{"compound": "potassium nitrite (KNO₂)", "space_group": "P2₁/c", "method": "r2SCAN", "ω_max(Γ) without LO-TO splitting [cm-1]": 1358, "phonon frequency ω of the strongest Raman-active mode with 120 < ω < 400 cm⁻¹ [cm-1]": 139, "absolute Raman efficiency of the dominant line in the 120–400 cm⁻¹ window [10⁻⁹ per cm and steradian]": 66.8, "differential Raman cross-section per unit volume summed over all non-LO lines between 120 and 400 cm⁻¹ [10⁻⁹ per cm and steradian]": 238.1, "Raman area ratio A_peak/A_total (strongest peak within 120–400 cm⁻¹ over full spectrum) [%]": 17}
{"compound": "Ta2O5", "space_group": "I41/amd", "experiment": "Ta2O5 (phase not stated): refractive index = 2.28 (at 400 nm)", "method": "PBEsol, of the electrons alone, at long wavelengths", "refr. index": 2.318, "Δn": 0.179}
{"compound": "CuScO2, doped with 10^20.4 cm⁻³ Mg, grown at 1100 °C with anion share 0.8 and copper share 1", "method": "VASP (PBEsol with hybrid band edges)", "log10 of the hole concentration in cm⁻³": 17.86, "common logarithm of the compensating charge per cubic centimetre": 20.37, "log10 concentration at the solubility limit (at./cm³)": 20.81, "chemical-potential supersaturation [eV]": -0.211}
{"compound": "O₃PrY", "space_group": "Pnma", "method": "r2SCAN", "volumetric mass density [g cm⁻³]": 6.12, "formation energy with respect to competing phases [meV per atom]": 26}
{"compound": "gray tin (tin)", "system": "+2.4% biaxial strain in (111), no Poisson relaxation", "method": "PBEsol", "DOS near EF (about ±0.2 eV) [states/eV per atom]": 0.100, "strain energy [meV per atom]": 11.41, "mean in-plane stress (negative in compression) [GPa]": 2.086}
{"compound": "Li2O", "space_group": "Fm-3m", "method": "PBEsol+SOC", "hole effective mass (harmonic mean over directions) [m0]": 1.261}
{"compound": "Bi₂Nb₅", "space_group": "I4/mmm", "method": "r2SCAN", "net magnetic moment μ [μB per atom]": 0.00}
{"compound": "calcite-type nickel carbonate", "experiment": "volume = 8.98 Å³/atom (diffraction)", "method": "r2SCAN", "volume per atom [Å^3/atom]": 8.9}
{"compound": "delta-dinickel silicide", "system": "(001) slab, spin polarization neglected", "experiment": "Ni2Si (Pnma): work function = 4.94 eV", "method": "r2SCAN", "work function [eV]": 4.68}
{"compound": "Ru₂Ti", "space_group": "I4/mcm", "method": "LDA", "DOS near EF (about ±0.4 eV) [states/eV per atom]": 1.069}
{"compound": "wurtzite boron phosphide", "method": "r2SCAN", "remark": "doubtful: it includes the strain energy of another functional's geometry", "E − EZB [meV per atom]": 13.69}
{"compound": "Na2HgI4", "space_group": "P-42m", "method": "r2SCAN", "volume per atom [Å^3/atom]": 43.6}
{"compound": "Fr₂MnO₆Te", "space_group": "C2/m", "method": "r2SCAN+U", "volumetric mass density [g cm⁻³]": 6.68, "formation energy with respect to competing phases [meV per atom]": 155}
{"compound": "CNNbTi", "space_group": "P3m1", "experiment": "CNNbTi (alloy, Fm-3m): Young's modulus = 460 GPa (sound velocity)", "method": "SevenNet-0 (machine-learned potential)", "Hill-averaged shear modulus GH [GPa]": 115.9, "aggregate Young's modulus Y (VRH) [GPa]": 302.4, "C11 [GPa]": 435.2, "C12 [GPa]": 166.7, "C13 [GPa]": 132.9, "C33 [GPa]": 596.7}
{"compound": "Ag₃LiO₂", "space_group": "Ibam", "experiment": "density = 7.04 g/cm³", "method": "PBE", "volumetric mass density [g cm⁻³]": 6.91, "formation energy with respect to competing phases [meV per atom]": -14, "cohesive energy (E_coh) [eV per atom]": 3.15}
{"compound": "MnO₆Sr₂Zr", "space_group": "Fm3̄m", "method": "r2SCAN+U", "net magnetic moment μ [μB per atom]": 0.00}
{"compound": "RaCO3", "space_group": "Pmmn", "method": "r2SCAN", "net magnetic moment μ [μB per atom]": 0.00}
{"compound": "BaGa₂InTl", "space_group": "I4̄m2", "method": "PBEsol", "net magnetic moment μ [μB per atom]": 0.00}
{"compound": "B₆GdTiV", "space_group": "Pmma", "method": "PBE", "net magnetic moment μ [μB per atom]": 0.77}
{"compound": "Al₂N₃Sc", "space_group": "P3m1", "system": "under uniaxial strain of +1% in the [0001] direction", "method": "PBEsol", "lattice parameter a [Å]": 3.186, "lattice constant c [Å]": 8.026, "volumetric mass density [g cm⁻³]": 3.317, "mean nearest-neighbour distance [Å]": 1.933, "minimum distance from N to its nearest neighbors [Å]": 1.904, "maximum first-shell N–neighbour separation r_max [Å]": 2.141}
{"compound": "BaPr2S4", "space_group": "P2/m", "method": "r2SCAN", "volume per atom [Å^3/atom]": 32.0}
{"compound": "AlB2-type hafnium diboride", "method": "PBEsol", "remark": "doubtful", "e-ph coupling constant": 0.123}
{"compound": "As₂BGa", "space_group": "P4̄m2", "system": "-3.6% axial strain along [110] at fixed cross-section", "method": "PBEsol", "strain energy [meV per atom]": 12.46, "uniaxial stress (tension positive) [GPa]": -5.919}
{"compound": "thallium indium disulfide-III", "method": "r2SCAN, averaged at 300 K", "average effective mass of holes [m0]": 0.42}
{"compound": "Mn₂O₉V₂", "space_group": "C2/m", "method": "r2SCAN", "volumetric mass density [g cm⁻³]": 3.10, "formation energy with respect to competing phases [meV per atom]": 125, "cohesive energy (E_coh) [eV per atom]": 5.32}
{"compound": "Ba₂BeN₂", "space_group": "I4/mmm", "method": "PBEsol", "remark": "doubtful", "hole effective mass (harmonic mean over directions) [m0]": 0.852}
{"compound": "Cs2AgPdCl5", "space_group": "P4/mmm", "method": "HSE06", "calculated VBM–CBM gap [eV]": 2.19}
{"compound": "HfO₆ReSr₂", "space_group": "P2₁/c", "method": "r2SCAN", "ΔEf [eV per atom]": -2.93}
{"compound": "Ge₃Pr₂Zn₆", "space_group": "P6̄2m", "method": "r2SCAN", "ΔEf [eV per atom]": -0.49}
{"compound": "HgUO4", "space_group": "Cmmm", "method": "r2SCAN+rVV10", "net magnetic moment μ [μB per atom]": 0.00}
{"compound": "Li2CaNi6Rh3", "space_group": "R-3m", "method": "PBE", "site magnetic moment (max.) [μB]": 0.43, "magnetic polarization J [T]": 0.23, "magnitude of the spin polarization at the Fermi level [%]": 41, "ferromagnetic stabilization energy relative to the lowest competing magnetic order [meV per magnetic atom]": 5}
{"compound": "EuFS", "space_group": "P4/nmm", "method": "a learned potential, on slabs that it relaxed and DFT didn't", "area-weighted surface energy of the Wulff shape (MLIP-relaxed slabs, no DFT relaxation) [J/m²]": 0.85, "area fraction of the dominant facet family in the Wulff shape (MLIP-relaxed slabs, no DFT relaxation) [%]": 31, "equilibrium morphology flatness from MLFF-optimised slabs without DFT re-optimisation": 1.24, "elongation of the equilibrium crystal shape from slabs relaxed with a machine-learned potential rather than DFT": 1, "Wulff shape sphericity (MLIP-relaxed slabs, no DFT relaxation)": 0.92}